## C8H14O8 (space group P-1)
hybrid DFT (HSE06) results
calculated band gap: 6.8 eV

## EuNiZnAl₂ (space group Fmm2)
DFT (r2SCAN) results
volume: 18 Å³/atom

## TlCu(CO3)(OH) (space group P63/m)
r2SCAN+rVV10 results
sizes of spin moments (with spin-orbit coupling, Cu): 0.70 μB
net spin moment (with spin-orbit coupling): 1.00 μB per formula unit

## Ag₇SiF₁₂ (space group R-3)
DFT (r2SCAN) results
states at the Fermi level: 0.23 per eV per atom

## Cu contact to O-terminated diamond (100)
DFT (r2SCAN) results
interface energy: -0.96 J/m²

## C₇H₁₅ClN₂O₄ (space group P1)
r2SCAN+rVV10 results
volume: 8 Å³/atom
observed: volume 8.63 Å³/atom (293 K, diffraction)

## Sc2Si9B36C (space group Cm)
DFT (r2SCAN) results
nearest neighbours (B–C): 1.61 Å
nearest neighbours (B–B): 1.68 Å
nearest neighbours (Si–C): 1.82 Å
nearest neighbours (Si–B): 1.93 Å
nearest neighbours (Si–Si): 2.35 Å
nearest neighbours (Sc–B): 2.70 Å

## hexagonal MnSb (10-10) on top of cubic MgO (100)
r2SCAN+rVV10 with HSE06 band edges results
remark: this method failed a lab check: a barrier's change between two metals on one substrate
electron barrier: 4.64 eV
hole barrier: 2.05 eV

## K₂In₂B₂P₄O₁₆(OH)₂ (space group P-1)
DFT (r2SCAN) results
energy above hull: 0.0 meV/atom
cohesive energy: 5.24 eV/atom
density: 3.42 g/cm³

## TmBi2O4Cl (space group P4/mmm), at 600 K
DFT (r2SCAN) results
median speed (heat carriers along the worst direction): 1.3 km/s
median lifetime (heat carriers along the worst direction): 11 ps

## HfTiO₄ (space group I4₁/a)
DFT (r2SCAN) results
static dielectric constant: 28
observed: HfTiO4 (Pbcn): static permittivity 33.3 (ceramic, quenched (high) form)

## cubic Si (100)/monoclinic SrAl₄O₇ (110) stack
r2SCAN+rVV10 with HSE06 band edges results
valence offset (film less substrate): 3.90 eV
conduction offset (film less substrate): -0.573 eV

## AgAuSe (space group C2/m)
DFT (r2SCAN) results
density: 9.58 g/cm³
energy above competing phases: 1 meV/atom
cohesive energy: 3.07 eV/atom

## FeMoCl6 (space group P-31c)
hybrid DFT (HSE06) results
sizes of the largest moments within atomic spheres (Fe): 4.08 μB
sizes of the largest moments within atomic spheres (Mo): 2.06 μB

## ScHf₃N (space group Pmn2₁)
DFT (r2SCAN) results
mean Bader basin volume (Sc): 12.5 Å³
mean Bader basin volume (Hf): 22.9 Å³
mean Bader basin volume (N): 12.1 Å³

## SrBi5O9 (space group P1)
r2SCAN+rVV10 results
bulk over shear modulus: 2.46
longitudinal sound speed: 3.20 km/s
transverse sound speed: 1.64 km/s
mean sound speed: 1.84 km/s
Debye temperature: 213 K
minimum lattice thermal conductivity: 0.54 W/(m K)

## KYTi₂O₆ (space group C2/c)
DFT (r2SCAN) results
energy above hull: 20 meV/atom
cohesive energy: 6.44 eV/atom
density: 3.49 g/cm³

## Cd2SePo (space group I-42d)
DFT (PBEsol) results
calculated band gap: 0.0 eV

## NiPt2 (space group P-3m1)
DFT (r2SCAN) results
nearest neighbours (Ni–Pt): 2.59 Å

## GGG (Gd₃Ga₅O₁₂)
DFT (r2SCAN) results
electrons per atom (filled shells, Ga 4p): 0.8
band centre from the valence band top (filled shells, Ga 4p): -3.00 eV
electrons per atom (filled shells, O 2p): 4.9
band centre from the valence band top (filled shells, O 2p): -1.79 eV

## Cs3Ce2ScTe6 (space group C2/m)
r2SCAN+rVV10 results
electron density of states mass: 2.7 m_e
effective density of conduction states at 300 K: 1.1e+20 per cm³
distance to the next conduction band of its spin: 0.02 eV
hole density of states mass: 28 m_e
effective density of valence states at 300 K: 3.8e+21 per cm³
distance to the next valence band of its spin: 0.74 eV

## perovskite LuGaO3 (space group Pnma)
DFT (r2SCAN) results
rms displacement along one axis at 298 K (Lu): 0.064 Å
rms displacement along one axis at 298 K (Ga): 0.059 Å
rms displacement along one axis at 298 K (O): 0.072 Å

## wurtzite GaAs (space group P6₃mc)
DFT (LDA) results
lowest optical phonon at the zone centre (negative if imaginary): 53.99 cm⁻¹

## YRu4P12 (space group Im-3)
DFT (r2SCAN) results
elastic constant (C11): 312 GPa
elastic constant (C12): 107 GPa
elastic constant (C44): 109 GPa